First-principles data

Calculations on ε-TiH2 (space group I4/mmm) (at 5 GPa) with CHGNet 0.3.0 (machine-learned potential) (remark: doubtful: it relaxed to a cell whose proportions differ from the given one's by over 8%) yield a volume of 7 Å³ per atom. In the lab, TiH2 (I4/mmm) at ambient pressure shows a volume of 7.25 Å³/atom (diffraction). Calculations on GaLuO3 (space group P3m1) with DFT-PBEsol yield a density of 8.145 g/cm³, a shortest distance from Ga to its first shell of neighbours of 1.842 Å and a longest distance from Ga to its first shell of neighbours of 1.937 Å. In experiments on GaLuO3 (phase not stated), the density is 8.8 g/cm³. Calculations on Sc4Se3S (space group R-3m) with DFT-r2SCAN yield a volume of 20 Å³ per atom. Calculations on the (110) surface of BaAl4 (space group I4/mmm) with DFT-r2SCAN yield a surface energy of 0.9 J/m². With PET-OMAD-S+D3(BJ) (machine-learned potential), we obtain for SrGaGeH (space group P3m1) (+1% biaxial strain in the (0001) plane) a volume of 18 Å³ per atom. With DFT-r2SCAN, we obtain for wurtzite BAs a density of 5.21 g/cm³ and a cohesive energy of 4.62 eV/atom. As measured, BAs (zincblende, F-43m) has a density of 5.22 g/cm³ (300 K). Calculations on Sr4Bi2Te3I2 (space group R-3m) with HSE06 with spin-orbit coupling yield a band gap by HSE06 with spin-orbit coupling of 0.11 eV and a topological band gap by HSE06 of 0.11 eV. With DD-r²SCANH with spin-orbit coupling, we obtain for antiperovskite BiMg3N a calculated band gap of 1.0 eV. Calculations on ZrRbAsS (space group R3m) with DFT-HSE06 yield a magnetic moment of 0.0 μB per atom. Calculations on L12 ScPt3 (space group Pm-3m) (+4.5% uniaxial strain along [001]) with DFT-PBEsol yield a lowest optical phonon at the zone centre (negative if imaginary) of 109.3 cm⁻¹, a resistivity from phonons at 300 K (in the basal plane) of 17.68 μΩ cm, a resistivity from phonons at 300 K (along c) of 17.92 μΩ cm, an electron-phonon coupling constant λ of 0.326 and an electrons' mean free path at 300 K of 8.005 nm. With DFT-r2SCAN, we obtain for Al5Ni15Ce4 (space group Cmmm) (remark: the magnetic order is undecided) a magnetic moment of 0.0 μB per atom. Calculations on AgBrCl4 (space group Pccm) with DFT-PBE yield a volume of 44 Å³ per atom. With r²SCAN+rVV10, we obtain for CsLiPdBr6 (space group F-43m) a density of 4.22 g/cm³, a cohesive energy of 2.65 eV/atom and a states at Fermi level of 0.10 per eV per atom. Calculations on PbSi2C3 (space group P3m1) (external pressure of 6 GPa) with HSE06@PBE yield a calculated band gap of 1.1 eV. With anisotropic Eliashberg theory in PBEsol, we obtain for Mo3Re (space group R-3m) a superconducting temperature by anisotropic Eliashberg theory of 12.9 K. In experiments on Mo3Re (phase not stated), the superconducting temperature is 9.8 K. With r²SCAN+rVV10, we obtain for Ca2AsI (space group R-3m) a volume of 30 Å³ per atom. In experiments on Ca2AsI (R-3m), the volume is 31.10 Å³/atom (diffraction). Calculations on AlThB (space group P63/mmc) with r²SCAN+rVV10 yield a formation energy of -0.4 eV per atom. With DFT-PBEsol, we obtain for rocksalt AgCl a lattice constant a of 5.444 Å, a density of 5.899 g/cm³, a mean distance to the nearest neighbour of 2.722 Å and a mean distance from Ag to its 6 nearest neighbours of 2.722 Å. As measured, it has a = 5.55 Å (298 K) and a density of 5.55 g/cm³ (cerargyrite, 298 K). With DFT-r2SCAN, we obtain for NpSrF6 (space group P21/m) a volume of 14 Å³ per atom. With DFT-HSE06, we obtain for B1 SrS a calculated band gap of 3.4 eV. Experiment gives it a band gap of 4.3 eV (face-centred cubic). With VASP (PBE+U), we obtain for the barium defect in Al10Ga26N36 a level above the valence edge of 1.391 eV, a barrier to hole capture of 0.511 eV, a log10 of the hole capture coefficient of -11.4 cm³/s and a radiative electron capture coefficient of 0.131 10⁻¹³ cm³/s. With r²SCAN+rVV10, we obtain for cubic LaNaCs2Br6 a magnetic moment of 0.0 μB per atom. Calculations on MoP (space group P-6m2) (at 4 GPa) with SevenNet-0 (machine-learned potential) yield a volume of 14 Å³ per atom. In experiments on MoP (P-6m2) at ambient pressure, the volume is 14.35 Å³/atom (diffraction). Calculations on CsScSn2O6 (space group P2/m) with r²SCAN+rVV10 yield a density of 5.09 g/cm³ and a cohesive energy of 5.25 eV/atom.